Mn5Si3O12 garnet: calculated and measured properties

Volume. Calculations give 10.23 Å³/atom with vdW-DF-cx, 10.21 Å³/atom with r2SCAN+D4, 9.83 Å³/atom with DFT (LDA), 10.18 Å³/atom with DFT-PBEsol, 10.16 Å³/atom with r2SCAN0, 10.33 Å³/atom with rev-vdW-DF2, 10.25 Å³/atom with SCAN, 10.32 Å³/atom with DFT-r2SCAN, 10.63 Å³/atom with DFT-PBE, 10.35 Å³/atom with DFT-HSE06, 10.37 Å³/atom with r2SCAN+U, 10.62 Å³/atom with B3LYP, 10.34 Å³/atom with PBE0 and 10.21 Å³/atom with AM05. In the lab it is 10.40 Å³/atom (diffraction).

Bulk modulus. Calculations give 141 GPa with rVV10, 155 GPa with DFT (LDA), 161 GPa with HSEsol, 166 GPa with r2SCAN+rVV10, 158 GPa with r2SCANh, 147 GPa with r2SCAN+U, Reuss's bound at 300 K, 132 GPa with DFT-PBE, 153 GPa with DFT-r2SCAN, 150 GPa with PBE0, 149 GPa with DFT-HSE06, 165 GPa with r2SCAN0, 137 GPa with PBEsol, Reuss's bound at 300 K, on the crystal relaxed again in that, 134 GPa with PET-OMat, Reuss's bound at 300 K, on a structure that the potential relaxed and DFT didn't and 137 GPa with B3LYP. Measurements give 151.6 GPa (garnet (blythite), isothermal, high-pressure X-ray diffraction).

Lattice constant a. Calculations give 11.8 Å with vdW-DF3-opt2, 11.79 Å with vdW-DF-cx, 11.78 Å with AM05 and 11.82 Å with rev-vdW-DF2. Measurements give 11.85 Å (diffraction).